compound	formation enthalpy (lab-measured) [kJ/mol]
Ce3Al (P63/mmc, powder, 300 K)	-108
ZrNi5 (F-43m, powder)	-210